Computed values

With r2SCANh, we obtain for tetragonal ZnGa2GeN4 (#111) a magnetic moment of 0.00 μB/atom.
Calculations on triclinic Ni2Ta4O11 (nickel tantalum oxide) (#1) with PBE yield a volume of 12.6 Å³/atom.
Calculations on K2Ag4Se3 (C2/m) with r²SCAN yield a volume of 25.1 Å³/atom. In the lab, it shows a volume of 24.69 Å³/atom (diffraction).
Calculations on tetragonal BaB2S4 (#97) (temperature: 300) with Boltzmann equation in PET-MAD, on a structure that the potential relaxed and DFT didn't yield a share of the lattice thermal conductivity that is tunnelling between modes at 300 K by the Boltzmann equation in a learned potential of 2 %, a share of the heat-carrying phonons' scattering that is by four-phonon collisions at 300 K by the Boltzmann equation in a learned potential of 9 % and a free path beyond which half of the heat is carried at 300 K by the Boltzmann equation in a learned potential of 24.3 nm.
Calculations on tetragonal RbFe2F7 (rubidium iron fluoride) (#127) with r2SCAN+U yield a magnetic moment of 0.00 μB/atom.
With linear response in PBEsol, we obtain for orthorhombic TiMoB (titanium molybdenum boride) (#63) an electron-phonon coupling λ of 0.29.
Calculations on orthorhombic SrPtSi3 (strontium platinum silicide) (#65) with r²SCAN yield a density of 6.18 g/cm³, an energy above competing phases of 111 meV/atom, a cohesive energy of 4.88 eV/atom and a states at Fermi level of 0.35 per eV per atom.
With r2SCAN+rVV10, we obtain for cubic Li6GeBr8 (#225) a mean mass of the heavier carrier of 1.73 mₑ and a ratio of the heavier carrier's mean mass to the lighter one's of 3.27.
Calculations on Bi4SeS5 (P21/m) with vdW-DF-cx (remark: doubtful) yield a hole mass (harmonic mean over directions) of 0.652 m_e.
Calculations on trigonal Cr2CH2 (#164) with r2SCAN+rVV10 yield a density of 5.31 g/cm³, a cohesive energy of 4.03 eV/atom and a states at Fermi level of 0.372 per eV per atom.
With r²SCAN, we obtain for cubic Li2Pt3B (lithium platinum boride) (#212) a volume of 13.0 Å³/atom. In experiments on it, the volume is 12.84 Å³/atom (diffraction).
Calculations on Ca2RhCuH6 (Fm-3m) with r²SCAN yield a volume of 9.5 Å³/atom.
Calculations on wurtzite boron nitride (+1% biaxial strain in the (10-10) plane) with PET-OMat-S (machine-learned potential) yield a lowest optical phonon at the zone centre (negative if imaginary) of 454.1 cm⁻¹, a mean lattice thermal conductivity at 300 K of 555.8 W/(m K), a lattice thermal conductivity across the c axis at 300 K of 578.9 W/(m K), a lattice thermal conductivity along the c axis at 300 K of 509.6 W/(m K) and a mean lattice thermal conductivity at 300 K with a single isotope of each element of 1045 W/(m K). Experiment gives unstrained BN (hexagonal (α-BN), P63/mmc) a thermal conductivity of 2.9 W/(m K) (along c). Experiment gives unstrained BN (hexagonal) a thermal conductivity of 0.62 W/(cm K), or 62 W/(m K) (in the basal plane, 293 K, pyrolytic (CVD), turbostratic). Experiment gives unstrained BN (zincblende, F-43m) a thermal conductivity of 7.4 W/(cm K).
With r²SCAN, we obtain for orthorhombic intermetallic YNi (#63) a shear modulus of 21 GPa and a Young's modulus of 59 GPa.
Calculations on hexagonal vanadium monoxide (#194) with HSE06 yield a computed least direct gap of 3.50 eV.
With r2SCAN+U, we obtain for triclinic BeNi2F9 (beryllium nickel fluoride) (#1) a density of 3.86 g/cm³ and an energy above competing phases of 85 meV/atom.
Calculations on AgFe3CrSe5 (Cm) with r²SCAN yield a formation energy of -0.38 eV/atom.
With r²SCAN, we obtain for TiP-type zirconium monoarsenide (#194) (at 4 GPa) a density of states within about 0.2 eV of the Fermi level of 0.306 states/eV per atom.
With r2SCAN with the coupling to phonons, we obtain for rhombohedral CaTaN2 (calcium tantalum nitride) (#166) a Sommerfeld coefficient γ in r2SCAN of 6.42 mJ/(mol K²).
Calculations on triclinic V3O2(PO4) (#2) with r2SCAN+rVV10 yield a computed band gap of 0.00 eV.
Calculations on Li2BeF4 (Fd-3m) (gap: HSE06) with the Bethe-Salpeter equation (on r2SCAN's bands) yield a binding energy of the lowest singlet exciton by the Bethe-Salpeter equation of 2.073 eV, a height of the first bright exciton above the lowest singlet of 36 meV, a total oscillator strength of the first bright exciton of 18.96 per nm³, a best-polarised oscillator strength of the first bright exciton of 19.0 per nm³ and a height of the lowest singlet exciton above the lowest triplet of 333.8 meV.
With r2SCAN+rVV10, we obtain for Sr3GeO (Pnma) a density of 4.59 g/cm³, an energy above competing phases of -22 meV/atom and a cohesive energy of 4.19 eV/atom.
Calculations on tetragonal ordered ZnS0.5Te0.5 (#115) (+3.6% biaxial strain in the (001) plane) with PBEsol yield a strain normal to the (001) plane of -4.430 %.
Calculations on wurtzite zinc(II) oxide (+2.4% biaxial strain in the (0001) plane) with HSE06+D3(BJ) yield a computed band gap of 2.51 eV. Measurements on unstrained ZnO (P63mc) find a band gap of 3.3 eV (298 K).